Simulation summary

CsH2I4K (space group #97), under 1 GPa pressure
functional: LDA
V/N: 33.0 Å³ per atom

SnTiV2 (space group #131)
functional: r2SCAN
bulk modulus B_0: 114 GPa

Al6Ge2Pd (space group #189)
functional: r2SCAN
calculated energy gap: 0.00 eV

orthorhombic BiO4V
functional: HSE06
calculated E_g^dir: 3.66 eV
calculated energy gap including spin-orbit interaction: 3.43 eV

Ba4La2O12RuSb (space group #12)
functional: r2SCAN
remark: without LO-TO splitting
maximum zone-center phonon frequency (no LO-TO splitting): 730 cm^-1

Fe2Si (space group #164)
functional: r2SCAN
bulk modulus B_0: 241 GPa

Hf6RuSn2 (space group #189)
functional: r2SCAN
remark: metallic, and in good metals electrons carry most of the heat
B/G ratio: 2.17
longitudinal wave velocity: 4.08 km/s
transverse sound velocity: 2.18 km/s
mean acoustic wave velocity: 2.44 km/s
Debye temperature T_D: 263 K
κ_min: 0.62 W m⁻¹ K⁻¹

In8La (space group #139)
functional: r2SCAN
lanthanum 5d density of states at the Fermi energy per eV per lanthanum atom: 0.73
lanthanum 4f density of states at the Fermi energy per eV per lanthanum atom: 0.20
indium 5s density of states at the Fermi energy per eV per indium atom: 0.13
indium 5p density of states at the Fermi energy per eV per indium atom: 0.34

Al3RuSc4 (space group #123)
functional: r2SCAN
max. phonon frequency: 353 cm^-1
arithmetic mean of the phonon frequencies: 216 cm^-1
Debye temperature from the first moment of the phonon density of states: 414 K
max. phononic bandgap width: 0 cm^-1
ZPE: 40.2 meV/atom
c_V(298 K): 0.500 J/g·K

AuPtSc2 (space group #225)
functional: r2SCAN
unscreened plasma energy of the conduction electrons: 6.17 eV
first (lowest) plasmon energy: 11.85 eV
plasmonic quality factor −ε_1/ε_2 at 633 nm: 0.89
solar energy absorption of an opaque layer: 37 %
luminous transmittance T_lum for a 10 nm thin film: 64 %
interband ε_2 averaged over 800–2500 nm: 12

pyrochlore Ca2Nb2O7, valence-band holes
functional: r2SCAN + spin-orbit coupling
Seebeck coefficient at 600 K and a carrier concentration of 1e+18 cm⁻³: 780 μV K⁻¹
Seebeck coefficient at 600 K and a carrier concentration of 1e+19 cm⁻³: 582 μV K⁻¹
Seebeck coefficient at 600 K and a carrier concentration of 1e+20 cm⁻³: 384 μV K⁻¹
Seebeck coefficient at 600 K and a carrier concentration of 1e+21 cm⁻³: 192 μV K⁻¹

BiInTe3 (space group #166)
functional: r2SCAN+rVV10
bulk modulus B_0: 32 GPa

glassy SiZrAlON (29.4 at.% Si, 8.6 at.% Zr, 2.9 at.% Al, 16.5 at.% O and 42.6 at.% N)
functional: r2SCAN+rVV10
remark: a learned potential made the glass
electronic dielectric constant: 4.35
ε_s: 11.6

Au4InPd3 (space group #71)
functional: r2SCAN
bulk resistivity times mean free path along the axis where the product is largest: 12.9 ×10⁻¹⁶ Ω m²

Sr2IrO4 (space group I41/acd)
functional: HSE06
calculated E_g^dir: 1.10 eV
experiment: smallest direct gap = 0.43 eV (layered perovskite, K2NiF4-derived, single crystal, 10 K, spectroscopic ellipsometry)

CV2 (space group #164)
functional: r2SCAN
remark: doubtful
Fermi-surface average of v_F: 2.222 10⁵ m/s

In3IrLa8 (space group #186)
functional: r2SCAN
bulk resistivity times mean free path along the axis where the product is largest: 138 ×10⁻¹⁶ Ω m²

chalcopyrite MgP2Si (space group #122), Mg-site Li
functional: r2SCAN with HSE06 band edges
remark: further charges may be stable
(0/-) defect level above the top of the valence band: 0.46 eV
(0/-) defect level below the bottom of the conduction band: 1.54 eV

Ca2HfN4Ti (space group #10)
functional: r2SCAN
C11: 389 GPa
C12: 94.2 GPa
C13: 77.4 GPa
C22: 387 GPa
C23: 78.7 GPa
C33: 393 GPa

O6PbV2 (space group #51)
functional: BLYP
remark: doubtful: the gap is so narrow that the bands may be crossed or inverted
calculated min. direct gap: 0.744 eV
experiment: O6PbV2 (Pnma): band gap = 2.6 eV

Au2Ca2In (space group #127)
functional: r2SCAN
remark: metallic, and in good metals electrons carry most of the heat
B/G ratio: 2.88
longitudinal wave velocity: 3.21 km/s
transverse sound velocity: 1.56 km/s
mean acoustic wave velocity: 1.76 km/s
Debye temperature T_D: 180 K
κ_min: 0.42 W m⁻¹ K⁻¹

PbS(111)/K2Se3(110) heterojunction
functional: r2SCAN+rVV10 with HSE06 band edges
valence band offset of PbS with respect to K2Se3: 0.686 eV
conduction band offset of PbS with respect to K2Se3: -0.354 eV

Al2AsGa3P4 (space group #160)
functional: r2SCANh
calculated energy gap: 2.25 eV

zinc blende BN, N on the B site
functional: HSE06
emission FWHM at 300 K for electron capture in charge state +1: 0.81 eV

Ac2CeCoO6 (space group #14)
functional: r2SCAN+U shifted to the HSE06 gap
direct-transition absorption onset at α = 1 × 10⁴ cm⁻¹: 3.77 eV
calculated absorption edge offset above E_g: 0.48 eV
direct-transition absorption onset at α = 10 × 10⁴ cm⁻¹: 3.92 eV
α_dir(589 nm): 0.00 per μm
ideal PCE at 0.5 μm absorber thickness (direct transitions only): 0.6 %

Ba8Ca (space group #139), (100) slab, 19.1 Å thick film
functional: HSE12s
workfunction: 2.34 eV

TaNbMoFe (space group F-43m)
functional: r2SCAN
unscreened plasma energy of the conduction electrons: 4.09 eV
first (lowest) plasmon energy: 15.35 eV
solar energy absorption of an opaque layer: 36 %
luminous transmittance T_lum for a 10 nm thin film: 10 %
interband ε_2 averaged over 800–2500 nm: 51

Ca4Se5Sr (space group #12)
functional: r2SCAN + spin-orbit coupling
r²SCAN bandgap including SOC: 2.38 eV

NaTaO3/KTaO3 heterostructure, strained to SrTiO3 (001)
functional: a dielectric-dependent hybrid + spin-orbit coupling
valence band offset of NaTaO3 with respect to KTaO3: -0.120 eV
calculated bandgap of NaTaO3: 4.452 eV
calculated bandgap of KTaO3: 3.854 eV

Ti4AlGeC2 (space group P-6m2)
functional: r2SCAN
modulus of the germanium nuclear quadrupole coupling e²Qq/h: 105 MHz
highest pure quadrupole resonance frequency of germanium: 17.4 MHz
V_zz at the C nucleus: 0.22 ×10²¹ V/m²
η of the EFG at C: 0.00

K on Cd2SeTe(001)
functional: r2SCAN with HSE06 band edges
remark: this method failed a lab check: a barrier's change between two contacts on one III–V crystal; this method failed a lab check: a barrier's change between two nitrides or other such compounds on Si or Ge
n-type Schottky barrier height: -0.419 eV
p-type Schottky barrier height: 1.52 eV

UNi2Ru (space group P4/mmm)
functional: r2SCAN
number of electrons in occupied 4d states per Ru atom: 7.2
E_F-referenced center of mass of the occupied Ru 4d partial DOS: -3.20 eV